In experiments on MnV2O6 (C2/m), the band gap is 1.31 eV (powder, diffuse reflectance). When brannerite-type MnV2O6 is calculated with r²SCAN, the calculated band gap is 0.96 eV.